LiUO₂(BO₃) (space group P2₁/c); r2SCAN meta-GGA; non-SOC r2SCAN band gap: 2.34 eV
Ba₃Cu₂Sc₂O₅S₂ (space group I4/mmm); r2SCAN meta-GGA; non-SOC r2SCAN band gap: 2.02 eV [experimental value: band gap 3.24 eV (powder, diffuse reflectance)]